Calculated properties

Experiment gives AgCuS (Cmcm) a volume of 18.00 Å³/atom (diffraction). r2SCAN predicts that silver copper sulfide (AgCuS) in #63 has a volume of 18.3 Å³/atom.
r2SCAN predicts that intermetallic LaY in #123 has a density of 5.27 g/cm³, a cohesive energy of 3.98 eV/atom and a states at Fermi level of 1.31 per eV per atom.
r2SCAN predicts that intermetallic RbNa2Bi in #225 has a density of 4.41 g/cm³, an energy above competing phases of -2 meV/atom and a cohesive energy of 1.80 eV/atom.
r2SCAN predicts that MoAg2 in Immm has a magnetic moment of 0.34 μB/atom.
PBEsol predicts that ordered Sr0.5Ca0.5F2 in #123 has a shear modulus (Hill average) of 36.99 GPa, a Young's modulus (Hill average) of 96.12 GPa, a highest zone-centre vibration of the computed cell of 378.8 cm⁻¹, an energy of mixing from CaF2 and SrF2 in the Fm-3m structure of 14.72 meV/atom, a Poisson's ratio (Hill average) of 0.299 and a longitudinal speed of sound in a polycrystal of 5.793 km/s.
PBE gives CeAsTe in #62 a largest atomic moment of 0.79 μB, a magnetisation of 0.00 T, a size of the spin polarisation at Fermi level of 0.0 % and a lead of parallel spins over the best other order of -2 meV per magnetic atom.
PBEsol with the coupling to phonons gives intermetallic TaTc in #221 a Sommerfeld coefficient γ of 1.28 mJ/(mol K²).
HSE06 predicts that SiP2OF2 in #2 has a computed least direct gap of 1.50 eV.
r2SCAN+D3(BJ) gives NbWSe2Te2 in #156 a formation energy of -0.52 eV/atom.
As measured, SrHfO3 (Pnma) has a band gap of 6.1 eV (film, spectroscopic ellipsometry). optB88-vdW predicts that cubic SrHfO3 in Pm-3m (+1.6% uniaxial strain along [110], other dimensions held) has a computed smallest direct gap of 4.189 eV.
r2SCAN gives Ca7Se6Cl2 in #225 an electronic permittivity by r2SCAN of 4.69.
HSE (33% exact exchange) defect energies in mass action predicts that ZnTe, doped with 10^16 cm⁻³ Li, grown at 570 °C with anion share 1 (remark: an upper limit) has a log10 of the compensating charge per cm³ of 12.
HSE06 predicts that Pb2Sb2Te5 in P-3m1 has a computed least direct gap of 0.69 eV.
HSEsol predicts that InMgPTe in #31 has a computed least direct gap of 1.88 eV and a density of 4.33 g/cm³.
MACE-MPA-0 (machine-learned potential) gives TiWAlC in P63mc (remark: without LO-TO splitting) a highest zone-center phonon of 621 cm-1.
HSE06 predicts that NbSeI in #160 has a computed least direct gap of 1.34 eV.
PBEsol gives CaCN2 in #166 a computed smallest direct gap of 4.269 eV.
r2SCAN+rVV10 predicts that Cs3AsO4 in #62 has a lowest optical vibration at Γ of 32 cm⁻¹ and a highest vibration at Γ, with the longitudinal shift of 823 cm⁻¹.
PBE gives copper manganese oxide (Cu2Mn3O8) in #12 a magnetic moment of 0.54 μB/atom.
MACE-MPA-0 (machine-learned potential) gives intermetallic Pd3Cu3Sn2 in #187 a shear modulus (Hill average) of 38.69 GPa, a Young's modulus (Hill average) of 104.3 GPa, an elastic constant C11 of 158.6 GPa, an elastic constant C12 of 86.08 GPa, an elastic constant C13 of 86.55 GPa and an elastic constant C33 of 192.3 GPa.
HSE06 defect energies in mass-action equilibrium predicts that CuScO2, doped with 10^19.4 cm⁻³ Ca, grown at 1100 °C with anion share 0.5 and copper share 1 and 10^−1 bar of hydrogen, annealed at 400 °C (remark: hydrogen from H2 or its compound with the anion, whichever gives it the lower chemical potential) has a supersaturation of -0.246 eV.
r2SCAN+D3 predicts that Zn4Rb2As3H in #164 has a density of 4.80 g/cm³ and an energy above competing phases of 77 meV/atom.
Boltzmann equation in PET-OMat, on a structure that the potential relaxed and DFT didn't predicts that cerium nitride (Ce3N4) in #166 (temperature: 300) has a mean lattice thermal conductivity at 300 K by the Boltzmann equation in a learned potential of 4.28 W/(m K), a lattice thermal conductivity in its best direction at 300 K by the Boltzmann equation in a learned potential of 4.62 W/(m K), a lattice thermal conductivity in its worst direction at 300 K by the Boltzmann equation in a learned potential of 3.59 W/(m K), a ratio of the best direction's lattice thermal conductivity to the worst's at 300 K by the Boltzmann equation in a learned potential of 1.29, a mean lattice thermal conductivity with one isotope of each element at 300 K by the Boltzmann equation in a learned potential of 4.28 W/(m K) and a mean width of the phonons, as a share of their frequency, at 300 K by the Boltzmann equation in a learned potential of 4.3 %.
HSE06@PBE predicts that Ga5Y2BN8 in #156 (at 9 GPa) has a computed smallest direct gap of 2.776 eV.
r2SCAN gives Sc3IF8 in #123 an electronic permittivity of 2.55, a lowest optical vibration of 33 cm⁻¹, a highest vibration at Γ, with the longitudinal shift of 657 cm⁻¹, a largest principal refractive index of 1.66 and a largest principal Born charge of Sc of 5.08 e.
PBE+D3 predicts that the (001) surface of AuCuSn2 in Pnnm (8.6 Å film) (remark: doubtful) has a density of states within about 0.2 eV of the Fermi level of 0.352 states/eV per atom.
PBEsol predicts that intermetallic AgMgPdSn in #216 has a density of 8.480 g/cm³, a mean distance to the nearest neighbour of 2.832 Å, a lattice constant a of 6.541 Å and a mean distance from the Ag site to its 8 nearest neighbours of 2.832 Å.
r2SCAN gives YSe in P63/mmc a states at Fermi level of 0.228 per eV per atom.
r2SCAN gives intermetallic MnCo2 in #65 a largest atomic moment of 3.31 μB, a magnetisation of 2.30 T, a size of the spin polarisation at Fermi level of 23 % and a lead of parallel spins over the best other order of 99 meV per magnetic atom.
PBEsol predicts that SnRbCsBr3I3 in #5 (remark: doubtful: the cell and its end members may not have kept one structure) has an energy of mixing from Cs2SnBr3I3 and Rb2SnBr3I3 in the Fmm2 structure of 0.477 meV/atom.
PBEsol predicts that a neutral O vacancy defect (next to 1 Nb and 1 Ti) in strontium titanium niobium oxide (Sr2TiNbO6) in #123 (30-atom cell) has a mean outward shift of the defect site's first shell of neighbours of -0.006 Å and a largest shift of a host atom of 0.137 Å.
PET-OMAD-S (machine-learned potential) gives ZrAl in P4/mmm a volume of 18.8 Å³/atom.